Ge1 Hg1 Se4 Sr1 (Ama2, #40) was studied in r2SCAN and r2SCAN+rVV10 (remark: signs depend on the cell's orientation), where its Pockels coefficient (r33) equals -2.71 pm/V, its Pockels coefficient (r23) equals 2.53 pm/V, its Pockels coefficient (r13) equals -2.46 pm/V, its Pockels coefficient (r42) equals 2.07 pm/V and its Pockels coefficient (r51) equals 0.17 pm/V.
Fe1 N1 Ni1 (P4/mmm, #123) was studied in r2SCAN, where its shear modulus equals 92.7 GPa, its Young's modulus equals 241 GPa, its Poisson ratio equals 0.30, its density equals 7.31 g/cm³, its hydrostatic bulk modulus equals 196 GPa and its universal anisotropy index equals 1.1.
Ag4 Ge2 Hg1 S7 (Cc, #9) was studied in an optimally tuned hybrid (PBE-based), where its tuned share of exact exchange at short range equals 27.7 % and its spread of the Wannier function that it's tuned on equals 2.33 Å².
Within LAK, CsKZrF6 (P312) (-4.5% biaxial strain in the (10-10) plane, other dimensions held) is found to have a calculated smallest direct gap of 7.373 eV.
Ir5 Ta4 Ti1 (P4/mmm, #123) was studied in r2SCAN, where its interband ε2 (3 eV) equals 27 and its interband ε2 (5 eV) equals 15.
Within PBEsol+DMFT at 600 K with a fixed double counting, paramagnetic, Ge1 Ni9 (Amm2, #38) (double counting: fixed, bands: pbesol, kelvin: 600) is found to have a paramagnet's gap by DMFT of 0.0 eV, a mass enhancement by DMFT of 1.90, an electronic heat capacity coefficient γ by DMFT, per formula unit of 116.0 mJ/(mol K²), a paramagnet's largest lasting local moment along one axis by DMFT of 0.29 μB and a largest instantaneous local moment along one axis by DMFT of 1.04 μB.
a ZnO(10-10) [P6_3mc]/Cu2CdGeS4(110) [Pmn2_1] junction was studied in r2SCAN+rVV10, where its work of separation equals 0.728 J/m², its shortest distance across equals 2.04 Å and its interface dipole equals 0.292 eV.
Within r2SCAN-L, Ga5 La4 Y1 (P4/mmm, #123) (remark: doubtful: it includes the strain energy of another functional's geometry) is found to have a formation energy of -0.6 eV per atom.
Within r2SCAN+rVV10, P63/mmc Pr(0001) on Fddd InOF(100) (remark: this method failed a lab check: work of separation) is found to have a work of separation of 3.76 J/m².
FePdCu (C2/m) was studied in r2SCAN, where its log moment slope with log volume equals 0.36 and its hydrostatic bulk modulus equals 171 GPa.
Within PBEsol, Ag1 Cl6 Co1 Rb2 (P-3m1, #164) is found to have an elastic constant C13 of 1.99 GPa, an elastic constant C33 of 31.52 GPa, an elastic constant C44 of 2.19 GPa and a Poisson's ratio (Hill average) of 0.294.
Ag1 Ca2 Cu1 F8 (P-1, #2) (for T = 300 K) was studied in r2SCAN, where its median free path (heat carriers) equals 16 nm, its median speed (heat carriers) equals 2.6 km/s and its median lifetime (heat carriers) equals 5.7 ps.
Within r2SCANh, Cl1 In1 S4 Sb2 (C2/m, #12) is found to have a calculated band gap of 2.3 eV. Experiment gives it a band gap of 1.8 eV (UV-vis diffuse reflectance).
Bi3 Sc3 Zr2 (P6_3/mcm, #193) was studied in r2SCAN, where its permittivity at 633 nm (ε1) equals 4.9 and its permittivity at 633 nm (ε2) equals 14.
Within r2SCAN, Ce1 Zn2 (Imma, #74) is found to have a largest spin moment within a sphere of 1.01 μB. As measured, Ce1 Zn2 (Imma) has an ordered moment of 1.6 μB (for Ce, give or take 0.2, at 4.2 K, by neutron diffraction).
Within PBE0, Ba1 Er2 O5 Zn1 (Pnma, #62) (remark: 4f levels left out) is found to have a calculated band gap of 5.5 eV.